At the HSE06 level, a neutral Zn monovacancy (V_Zn) (next to 12 Zn) in AgZn₄ (I4/mmm, No. 139) (Ag-rich limit, 25-atom supercell) (remark: doubtful: it includes the strain energy of another functional's geometry) shows a ΔE_f of 0.27 eV.

According to r2SCAN shifted to the HSE06 gap, Sr₃Al₂N₄ (C2/c, No. 15) has a photon energy at which the direct absorption coefficient reaches 1 μm⁻¹ of 3.39 eV, a theoretical absorption onset relative to the band gap of 0.22 eV, a photon energy at which the direct absorption coefficient reaches 10 μm⁻¹ of 3.91 eV, an absorption coefficient at 589 nm from direct transitions of 0.00 per μm and a η_max of an ideal 0.5 μm thick solar cell (direct transitions only) of 1.8 %.

At the r2SCAN level, Mg₃Cu₂Be(110) surface (Fd3̄m, No. 227) shows a specific surface energy of 1.28 J/m².

At the the study of adsorption in HSE06+D4 (starting from r2SCAN's structures) level, epsilon1-copper germanide(100) surface (Pmmn, No. 59) shows a S adsorption energy (HSE06+D4) of -0.771 eV.

According to r2SCAN, RhHf₃S₆ (R3̄, No. 148) has a magnetization M of 0.00 Bohr magnetons per atom.

At the r2SCAN level, Ti₅Al (P6̄2m, No. 189) shows a wavelength of the dip in reflectivity of 400 nm and a reflectance at the dip minimum of 52 %.

According to r2SCAN+U, Sr₄Fe₄O₁₁ (Cmmm, No. 65) (600 K) has a phonon frequency below which 50% of the heat is carried for a grain size of 100 nm of 93 cm-1 and a phonon frequency below which 90% of the heat is carried for a grain size of 100 nm of 424 cm-1.

At the r2SCAN level, K₂Pb₂Ti₂O₇ (P3̄, No. 147) shows a d_NN(Ti–O) of 1.81 Å, a d_NN(Pb–O) of 2.20 Å and a d_NN(K–O) of 2.83 Å.

At the r2SCAN level, NbPtCu (P6̄m2, No. 187) shows an unscreened free-carrier plasma energy ħω_p of 6.18 eV, a minimum unscreened ħω_p over polarizations of 5.67 eV, a lowest plasmon energy of 13.23 eV, a solar-weighted absorptance of an optically thick sample of 40 %, a luminous transmittance of a 10 nm thick film of 20 % and a hyperbolic window width of 0.00 eV.

At the r2SCAN+U level, NaV(SO₄)F₂ (P2₁/c, No. 14) (remark: the magnetic order is undecided) shows a highest magnetic moment on any atom of 1.55 μB, a net magnetization of 0.22 T and an energy gain of the FM state over the most stable alternative spin configuration of 0.0 meV per magnetic atom.

According to r2SCAN, Sc₃InO (Pm3̄m, No. 221) has a theoretical bandgap of 0.00 eV.

According to r2SCAN-L, CrAl3 (I4/mmm) has a DOS near E_F (about ±0.4 eV) of 0.376 states/eV per atom and a maximum site-projected spin moment of 2.335 μB.

At the r2SCAN level, UCrGa₂ (P2₁/m, No. 11) shows a number of electrons in occupied 6d states per U atom of 2.9, a uranium 6d band centre (filled states only, Fermi level at zero) of -3.20 eV, a number of electrons in occupied 5f states per U atom of 3.1, a uranium 5f band centre (filled states only, Fermi level at zero) of -1.11 eV, a number of electrons in occupied 3d states per Cr atom of 5.2 and a chromium 3d band centre (filled states only, Fermi level at zero) of -1.93 eV.

According to PBEsol, NaSc(SeO₃)₂ (Pnma, No. 62) has a mean atomic volume of 14.2 Å³/atom. Experimentally, it has a volume of 14.24 Å³/atom (298 K, diffraction).

At the r2SCAN + SOC level, HgGeS (Pmmn, No. 59) (remark: The undoped crystal's own electrons and holes change the coefficient by 10 μV/K or more up to 10²⁰ per cm³ at 300 K, up to 10²⁰ at 600 K and up to 10²⁰ at 900 K, and the second set's often at heavier doping and lower temperature too. Those values, of which some even have their sign reversed, hang on the overlap, and on giving electrons and holes the same relaxation time. r2SCAN can close a real gap. HSE06 gives these bands no gap) shows an intrinsic c-axis conductivity normalised by the relaxation time τ at 300 K of 22 ×10¹⁸ per Ω m s, an intrinsic c-axis conductivity normalised by the relaxation time τ at 600 K of 24 ×10¹⁸ per Ω m s and an intrinsic c-axis conductivity normalised by the relaxation time τ at 900 K of 28 ×10¹⁸ per Ω m s.

At the r2SCAN level, Mg3RhPd2 (P4/mmm) shows an unscreened free-carrier plasma energy ħω_p of 5.25 eV, a minimum unscreened ħω_p over polarizations of 5.16 eV, a lowest plasmon energy of 14.70 eV, a plasmonic FOM (−Re ε/Im ε) at 633 nm of 0.85, a solar-weighted absorptance of an optically thick sample of 32 % and a luminous transmittance of a 10 nm thick film of 35 %.

According to r2SCAN, Na2ZnB6O11 (C2/c) (at 300 K) has a phonon thermal conductivity along b of 1.1 W/mK and a c-axis lattice thermal conductivity of 1.3 W/mK.

According to r2SCAN+rVV10, Ba₂YSe₃ (P3̄m1, No. 164) has a shear modulus of 30.7 GPa, an E of 77.4 GPa, a Poisson ratio (ν) of 0.26, a ρ of 5.39 g cm⁻³, a bulk modulus (K) of 53.3 GPa and a universal anisotropy factor A_U of 1.6.

At the r2SCAN with HSE06 band edges level, an O monovacancy (V_O) in m-zirconia (site 4e, (x, y, z) = (0.43, 0.17, 0.66), μ limit with the lowest defect E_form) (remark: further charges may be stable) shows a formation energy for E_F in the middle of the band gap of -1.30 eV.

At the r2SCAN level, SnSi₄ (Imm2, No. 44) shows a Hill shear modulus of 56.52 GPa, a polycrystalline Young's modulus (Hill) of 137.7 GPa, a Voigt-Reuss-Hill Poisson ratio ν_VRH of 0.218, a Vickers hardness H_V from an empirical formula of 8.534 GPa and a longitudinal sound speed in the polycrystalline material of 6.806 km/s.

According to r2SCAN, GdHg (Pm3̄m, No. 221) has a local magnetic moment on Gd of 7.36 μB and a local magnetic moment on Hg of 0.05 μB.

At the SevenNet-l3i5 (machine-learned potential) level, HfTaCSi (R3m, No. 160) shows a minimum optical phonon frequency ω_min at the Γ point (imaginary modes negative) of 100.2 cm-1.

At the HISS level, Sc₃CoZn₂(110) surface (P4/mmm, No. 123) (6.8 Å thin film) shows a DOS near E_F (about ±0.2 eV) of 0.476 states/eV per atom, a spin polarization around the Fermi energy of 13.96 % and a maximum site-projected spin moment of 1.715 μB.

At the r2SCAN+U level, BiCrO3 (C2/c) shows a mean phonon frequency ⟨ω⟩ for Bi atoms of 101 cm-1, a mean phonon frequency ⟨ω⟩ for Cr atoms of 312 cm-1 and a mean phonon frequency ⟨ω⟩ for O atoms of 408 cm-1.

According to GW (G0W0@HSE06), Sc2Si4O11 (P-1) (at 1.5 GPa) has a theoretical minimum direct band gap of 7.703 eV.

At the r2SCAN level, VFeAs₂ (Pmn2₁, No. 31) shows a single-crystal elastic constant C44 of 94.5 GPa, a single-crystal elastic constant C55 of 84.7 GPa and a single-crystal elastic constant C66 of 124 GPa.

At the r2SCAN level, NbCo5 (F-43m) shows a d(log moment)/d(log volume) of 0.81 and a bulk modulus (K) of 211 GPa.

According to MGGAC, SrIrO₄(001) surface (C2/c, No. 15) (7.6 Å thin film) has a DOS near E_F (about ±0.2 eV) of 0.656 states/eV per atom.

According to r2SCAN, La₂SeS₂(0001) surface (P3̄m1, No. 164) has a specific surface energy of 0.45 J/m².

According to r2SCAN+rVV10, Fe(110) on La-ended La2SiO5(010) (X1 oxyorthosilicate structure) has an interface spacing of 1.79 Å.

At the HSE06 level, dolomite-type MnSn(BO₃)₂ shows a size of the largest magnetic moment inside any manganese atomic sphere of 4.34 μB.

At the r2SCAN with HSE06 band edges level, a Si dopant on an Al site (Si_Al) in LaAlO₃ (lanthanum aluminate) (Cmcm, No. 63) (8g site at (0.13, 0.79, 0.25), under growth conditions most favorable to the defect) (remark: further charges may be stable) shows an E_f(q = +1, E_F = E_VBM) of -4.29 eV and an E_f(q = -1, E_F = E_VBM) of 6.70 eV.